Calculated properties

compound & space group & case & theory & remark & result & observed \\
\hline
CuN2NiSr2 & #47 & - & DFT (r2SCAN) & - & field gradient Vzz (Sr) -9.60 ×10²¹ V/m²; field gradient's asymmetry (Sr) 0.30; quadrupole coupling size (Sr) 70.8 MHz; highest NQR line (Sr) 11.7 MHz; field gradient Vzz (Cu) -8.90 ×10²¹ V/m²; field gradient's asymmetry (Cu) 0.10 & - \\
La2O3 & - & Zn migration by the interstitial mechanism, hexagonal, charge +2 & DFT (r2SCAN) & The lowest form's or the saddle's largest moves, in the smaller cell and then in HSE06, add up to over 0.8 Å, so HSE06's value is less sure; this method missed its lab check & migration barrier (within the (0 0 1) plane) 0.30 eV & - \\
Tl2PtCl6 (111)/CaMg2As2 (0001) & - & - & r2SCAN+rVV10 & - & work of separation 0.67 J/m²; shortest distance across 2.41 Å; interface dipole 1.20 eV & - \\
NiTe & R3m & - & DFT (r2SCAN) & - & plasma frequency 3.61 eV; rms Fermi velocity 4.19 ×10⁵ m/s; resistivity times mean free path 17.4 ×10⁻¹⁶ Ω m²; lowest plasma frequency 2.64 eV; highest plasma frequency 5.03 eV; resistivity times mean free path along best axis 10.2 ×10⁻¹⁶ Ω m² & - \\
NiMnSb (111)/hexagonal BN (0001) & - & - & r2SCAN+rVV10 & this method failed a lab check: work of separation & work of separation 0.400 J/m² & - \\
C2H3MnN9O & #14 & - & r2SCAN+rVV10 & - & volume 10 Å³ per atom & volume 10.25 Å³/atom (296 K, diffraction) \\
AmCs2I6Li & #225 & - & r2SCAN+rVV10 & - & field gradient Vzz (Cs) -0.32 ×10²¹ V/m²; field gradient's asymmetry (Cs) 0.00; quadrupole coupling size (Cs) 0.027 MHz; highest NQR line (Cs) 0.006 MHz; field gradient Vzz (Li) 0.00 ×10²¹ V/m²; field gradient Vzz (I) 14.5 ×10²¹ V/m² & - \\
Ga2SeS & R3m & - & HSE06+D3(BJ) & - & lowest optical phonon at the zone centre (negative if imaginary) 24.80 cm⁻¹ & - \\
DyKMo2O8 & #60 & - & DFT (r2SCAN) & - & elastic constant (C44) 17.6 GPa; elastic constant (C55) 25.7 GPa; elastic constant (C66) 12.0 GPa & - \\
Cl6RbScZn & #163 & - & r2SCAN+rVV10 & - & electron mass (in the ab plane) 2.9 m_e & - \\
Al2Co4NbTi & #25 & - & DFT (PBEsol) & - & phonon-limited resistivity at 300 K 76 μΩ cm & - \\
Cd6TeSe5 & P3m1 & - & r2SCAN+rVV10 & - & formation energy -0.7 eV per atom & - \\